Crystal, Symmetry, Case, Functional, Remark, Result, measured
Cd₂SeTe₂Zn, Cmc2₁, holes, HSE06 + SOC, -, Seebeck coefficient at 300 K (doping 1e+18 per cm³) 403 μV/K; Seebeck coefficient at 300 K (doping 1e+19 per cm³) 222 μV/K; Seebeck coefficient at 300 K (doping 1e+20 per cm³) 109 μV/K; Seebeck coefficient at 300 K (doping 1e+21 per cm³) 32 μV/K, -
BiMg₂O₄, Fd3̄m, -, r2SCAN meta-GGA, -, mean phonon frequency 327 cm-1; Debye temperature of the mean phonon frequency 628 K; widest phonon gap 71 cm-1; zero point energy 60.9 meV/atom; isochoric specific heat at 298 K 0.434 J/(g K), -
cubic F₃KZn, -, under 15 GPa, optB88-vdW, -, volume 12.0 Å³ per atom, F3KZn (Pm-3m) at ambient pressure: volume 13.29 Å³/atom (diffraction)
MgNi2O4, I41/amd, "(110) surface, ending in 2 O over 2 Ni and, on the other side, ending in Mg over 2 O", r2SCAN meta-GGA, -, mean surface energy 1.24 J/m²; mean tensile surface stress averaged over directions 3.0 N/m, -
GeMgN₂(111), I4̄2d, -, r2SCAN meta-GGA, may be polar, surface energy 2.33 J/m², -
Hf4AlGe, I422, -, r2SCAN meta-GGA, -, states at the Fermi level per eV per atom of its element (Hf 5d) 0.69; states at the Fermi level per eV per atom of its element (Al 3p) 0.29; states at the Fermi level per eV per atom of its element (Ge 4s) 0.006; states at the Fermi level per eV per atom of its element (Ge 4p) 0.12, -
Hf₂K₂MnSe₆, C2/m, -, r²SCAN+rVV10, -, distance to the next valence band of its spin 0.05 eV, -
Li₇NbO₆, R3, -, r2SCAN meta-GGA, without LO-TO splitting, top optical phonon 738 cm⁻¹, -
MoRu₄Zr₅, P4/mmm, -, r2SCAN meta-GGA, -, nearest neighbours (Zr–Ru) 2.80 Å; nearest neighbours (Zr–Mo) 2.86 Å, -
CdCu₂GeSe₄, Pmn2₁, antimony replacing germanium (Sb(Ge)), r²SCAN with HSE06 band edges, -, transition level above valence band (+1/0) 0.64 eV; transition level below conduction band (+1/0) 0.29 eV, -
CaGaGeLa, Amm2, at the lattice parameters of CaLaGaSi, HSE06 hybrid DFT, -, calculated band gap 0.00 eV, -
film of Cmcm TiSi₂(010) on Pnma SrRuO₃(010), -, -, r²SCAN+rVV10, -, work of separation 4.32 J/m²; shortest distance across 1.85 Å; contact potential -1.08 eV, -
Au₂Hf, I4/mmm, -, r2SCAN meta-GGA, -, lattice constant a 3.552 Å; lattice constant c 8.719 Å, a = 3.52 Å (MoSi2 type)
CuLu₃O₆, P1̄, -, r²SCAN+U, -, shear modulus 76 GPa; Young's modulus 197 GPa, -
Ba3CaGa3, P63/mmc, -, r2SCAN meta-GGA, -, calculated band gap 0.00 eV, -
CrO₆Sr₂Ta, I4/m, -, evGW0@r²SCAN, not the ground state, calculated widest gap near the Fermi level 3.571 eV; calculated gap between filled and empty levels 3.571 eV, -